DFT results

Ba3Sn2 in P43212 | r²SCAN | bulk modulus 28 GPa
GaTe in R3m | r2SCAN+D4 | bulk modulus 24 GPa [experimental value: GaTe (C2/m): bulk modulus 36.1 GPa (high-pressure diffraction)]
N3H13S2O8 in C2/c | HSE | computed band gap 7.5 eV
TiNbAs in P4/nmm | PET-OMat-S (machine-learned potential) | elastic constant C44 53.11 GPa | Poisson's ratio (Hill average) 0.297 | longitudinal speed of sound in a polycrystal 5.731 km/s | transverse speed of sound in a polycrystal 3.077 km/s | elastic Debye temperature 399.9 K
VOF2 in P2 | r2SCAN+U | mean Bader basin volume (V) 7.2 Å³ | mean Bader basin volume (O) 15.2 Å³ | mean Bader basin volume (F) 13.8 Å³
Ca2Rh3CuSb4 in P-4m2, point defect H_i^×, 30 atoms/cell | r2SCAN+SOC | density of states within about 0.4 eV of the Fermi level 0.485 states/eV per atom
SrCaMn(PO4)2 in P-1 | r2SCAN+U and HSE06 | electronic permittivity 2.76 | ionic permittivity 6.23 | refractive index 1.66 | birefringence 0.024 | reflectance below the gap 0.062 | electronic polarisability 14.8 Å³ per formula unit
CmAuAl4Ge2 in R-3m | r²SCAN | sizes of spin moments (with spin-orbit coupling, Cm) 6.69 μB | net spin moment (with spin-orbit coupling) 7.04 μB per formula unit
AgRu(SO4)2 in C2/m | r²SCAN | highest phonon frequency 1280 cm-1 | mean phonon frequency 477 cm-1 | Debye temperature of the mean phonon frequency 915 K | widest phonon gap 122 cm-1 | zero point energy 88.7 meV/atom | isochoric specific heat at 298 K 0.493 J/(g K)
Sr2ZnBiP in P21/m | r2SCAN+rVV10 shifted to the HSE06 gap | computed onset above band gap 0.12 eV | onset of direct absorption at 10 per μm 1.76 eV | direct absorption at 589 nm 27 per μm | efficiency of an ideal solar cell 0.5 μm thick by direct absorption 23.8 %
β-SrAl2O4 in P63, point defect Cr_Al, multiplicity 6, Wyckoff letter c, fractional position 0.02, 0.34, 0.31 | r2SCAN with HSE06 band edges | transition level above valence band (0/-1) 4.84 eV | transition level below conduction band (0/-1) 0.99 eV | transition level above valence band (-1/-2) 5.54 eV | transition level below conduction band (-1/-2) 0.29 eV
BaAlGeH in P3m1 | r²SCAN | largest shear thickness coupling k2 0.5 % | largest clamped film e31f 0.35 C/m² | largest harvesting figure 0.76 GPa
NbFeSb in F-43m, interstitial H, in the growth that favours it most | r2SCAN with HSE06 band edges | formation energy with Fermi level in mid gap 1.24 eV
Sc8FeAg2 in C2/m | r²SCAN | field gradient Vzz (Fe) -3.22 ×10²¹ V/m² | field gradient's asymmetry (Fe) 0.32 | field gradient Vzz (Ag) -8.05 ×10²¹ V/m² | field gradient's asymmetry (Ag) 0.26
Rh2VSi in Cmcm | r²SCAN | states at the Fermi level per eV per atom of its element (Rh 4d) 0.48 | states at the Fermi level per eV per atom of its element (V 3d) 1.23 | states at the Fermi level per eV per atom of its element (Si 3p) 0.16
Bi2SeS2 in Immm, holes | r2SCAN + SOC (remark: The undoped crystal's own electrons and holes change the coefficient by 10 μV/K or more up to 10¹⁹ per cm³ at 600 K and up to 10²⁰ at 900 K, and the second set's often at heavier doping and lower temperature too. Those values, of which some even have their sign reversed, hang on the gap, and on giving electrons and holes the same relaxation time. r2SCAN usually makes a gap too narrow. HSE06 gives these bands a gap of 0.41 eV) | Seebeck coefficient at 300 K (doping 1e+18 per cm³) 446 μV/K | Seebeck coefficient at 300 K (doping 1e+19 per cm³) 260 μV/K | Seebeck coefficient at 300 K (doping 1e+20 per cm³) 119 μV/K | Seebeck coefficient at 300 K (doping 1e+21 per cm³) 43 μV/K
K2PtBr6 in P4/mnc, +0.75% biaxial strain in the (001) plane | HSE06@PBE | computed smallest direct gap 2.378 eV
Rb2Co3AcF12 in R-3 | HSE | computed band gap 0.0 eV
CuHg2GaS4 in I-4, Cu vacancy, in the growth that favours it most | r2SCAN with HSE06 band edges | formation energy with Fermi level in mid gap 0.30 eV
PbSnSSe in R3m, at a pressure of 3 GPa | GGA-PBEsol | lowest optical phonon at the zone centre (negative if imaginary) 71.52 cm⁻¹
Y5Sc in P-62m | r²SCAN | magnetisation 0.25 T | spin polarisation at Fermi level -20 %
amorphous 47.7In2O3–32.8SiO2–8.6Ga2O3–10.9WO3 (mol%) | r2SCAN+rVV10 (remark: a learned potential made the glass) | Cahill-Pohl minimum thermal conductivity at 300 K 0.92 W/(m K) | Cahill-Pohl minimum thermal conductivity at high temperature 1.0 W/(m K) | longitudinal speed of sound 5.00 km/s | transverse speed of sound 2.54 km/s
InGa3O6 in Cm, hole self-trapping | r²SCAN (remark: The perfect crystal gains by a distortion that a defect or a carrier set off in another calculation, so it is probably unstable at 0 K, and these numbers are for the undistorted form) | trapping energy 0.82 eV | level above valence band 2.04 eV | distortion energy 1.22 eV | hopping barrier 0.37 eV
In5N4P in R3m, +2% uniaxial strain along [11-20] | HSE | computed band gap 0.0 eV